First-principles data

Calculations on ZnCl2 [Pna21] with r2SCAN yield a refractive index for light polarized along the a axis of 1.732, a refractive index for light polarized along the b axis of 1.714 and a refractive index for light polarized along the c axis of 1.735. Experimentally, ZnCl2 (hexagonal) has a refractive index of 1.681 (at 589 nm, in the basal plane, 298 K). Experimentally, ZnCl2 (phase not stated) has a refractive index of 1.713 (single crystal, at 589 nm, along c, 298 K). Calculations on Ga₂S₂Se₂Zn [C2] with r2SCAN yield a n for E ∥ (θ = 83° from z, φ = 0° from x) of 2.466, a n for E ∥ (θ = 7° from z, φ = 180° from x) of 2.472 and a refractive index for light polarized along the b axis of 2.478. With r2SCAN, we obtain for AsKZn [P6̄m2] an ordinary index of refraction no (E ⊥ c) of 3.215 and a refractive index for light polarized along the c axis of 2.015. Calculations on CdTe₂Zn [I4̄2d] with r²SCAN and r²SCAN+rVV10 yield an ordinary index of refraction no (E ⊥ c) of 2.783 and a refractive index for light polarized along the c axis of 2.761. With r2SCAN, we obtain for wurtzite BeO an ordinary index of refraction no (E ⊥ c) of 1.711 and a refractive index for light polarized along the c axis of 1.727. In the lab, BeO (P63mc) shows a refractive index of 1.717 (single crystal, at 589 nm, in the basal plane) and a refractive index of 1.7342 (hexagonal, single crystal, at 589 nm, along c, 298 K). Calculations on AsS₆Sb₃ [Cmc2₁] with r2SCAN yield a refractive index for light polarized along the a axis of 2.896, a refractive index for light polarized along the b axis of 2.902 and a refractive index for light polarized along the c axis of 2.847. Calculations on C₃H₄AgN₃ [Pna2₁] with r²SCAN and r²SCAN+rVV10 yield a refractive index for light polarized along the a axis of 1.826, a refractive index for light polarized along the b axis of 1.854 and a refractive index for light polarized along the c axis of 1.648. With r2SCAN, we obtain for CaO₁₀P₂Ti₂ [Fdd2] a refractive index for light polarized along the a axis of 2.057, a refractive index for light polarized along the b axis of 1.847 and a refractive index for light polarized along the c axis of 1.972. With r2SCAN, we obtain for Ca₄GeO₂₀Si₃Ti₄ [P1] a n for E ∥ (θ = 90° from z, φ = −161° from x) of 1.964, a refractive index for light polarized along the c axis of 1.972 and a n for E ∥ (θ = 90° from z, φ = −71° from x) of 2.168. With r2SCAN, we obtain for AgInGeS4 [I-4] an ordinary index of refraction no (E ⊥ c) of 2.399 and a refractive index for light polarized along the c axis of 2.398. With r²SCAN and r²SCAN+rVV10, we obtain for AgGaP2S6 [C2] a n for E ∥ (θ = 1° from z, φ = 0° from x) of 2.126, a refractive index for light polarized along the a axis of 2.755 and a refractive index for light polarized along the b axis of 2.756. Calculations on Al₂GeLa₂S₈ [Cmc2₁] with r2SCAN yield a refractive index for light polarized along the a axis of 2.447, a refractive index for light polarized along the b axis of 2.466 and a refractive index for light polarized along the c axis of 2.393. With r2SCAN, we obtain for La₂Mo₃O₁₂ [P4̄2₁m] an ordinary index of refraction no (E ⊥ c) of 1.765 and a refractive index for light polarized along the c axis of 1.813. With r2SCAN, we obtain for O₁₅Pb₅Ti₄Zr [Cmm2] a refractive index for light polarized along the a axis of 2.457, a refractive index for light polarized along the b axis of 2.456 and a refractive index for light polarized along the c axis of 2.386. Measurements on PbZr0.2Ti0.8O3 (alloy, P4mm) find a refractive index of 2.607 (film, at 633 nm, prism coupling). Calculations on Bi₄Pd₄Zr₃ [I4̄2m] with r2SCAN yield an ordinary index of refraction no (E ⊥ c) of 4.579 and a refractive index for light polarized along the c axis of 4.498. Calculations on ZnInAlTeSe3 [P1] with r²SCAN and r²SCAN+rVV10 yield a n for E ∥ (θ = 78° from z, φ = −46° from x) of 2.575, a n for E ∥ (θ = 17° from z, φ = 86° from x) of 2.608 and a n for E ∥ (θ = 77° from z, φ = −138° from x) of 2.659. With r²SCAN and r²SCAN+rVV10, we obtain for W3Te2Se4 [P-6m2] an ordinary index of refraction no (E ⊥ c) of 3.951 and a refractive index for light polarized along the c axis of 2.450. Calculations on ZnBeTe2 [R3m] with r2SCAN yield an ordinary index of refraction no (E ⊥ c) of 2.701 and a refractive index for light polarized along the c axis of 2.726. With r2SCAN, we obtain for Ag₂IF·H₂O [P2₁] a n (E ∥ z) of 1.891, a refractive index for light polarized along the a axis of 2.223 and a refractive index for light polarized along the b axis of 2.269. With r2SCAN, we obtain for BaS3O9 [P21] a n for E ∥ (θ = 13° from z, φ = 180° from x) of 1.536, a refractive index for light polarized along the b axis of 1.560 and a n for E ∥ (θ = 77° from z, φ = 0° from x) of 1.591. Calculations on AsBi₃S₆ [Cmc2₁] with r2SCAN yield a refractive index for light polarized along the a axis of 3.319, a refractive index for light polarized along the b axis of 3.315 and a refractive index for light polarized along the c axis of 3.514. Calculations on hexagonal TeZn [P6₃mc] with r²SCAN and r²SCAN+rVV10 yield an ordinary index of refraction no (E ⊥ c) of 2.754 and a refractive index for light polarized along the c axis of 2.784. Measurements on TeZn (F-43m) find a refractive index of 2.7 (n_infinity, electronic long-wavelength limit). Calculations on Ga2Se3 [I41md] with r²SCAN and r²SCAN+rVV10 yield an ordinary index of refraction no (E ⊥ c) of 2.389 and a refractive index for light polarized along the c axis of 2.314. Experimentally, Ga2Se3 (F-43m) has a refractive index of 2.7 (Wemple-DiDomenico fit to the index from reflectance below the gap). Calculations on Ca₄GeSe₅ [I4] with r²SCAN and r²SCAN+rVV10 yield an ordinary index of refraction no (E ⊥ c) of 2.537 and a refractive index for light polarized along the c axis of 2.540.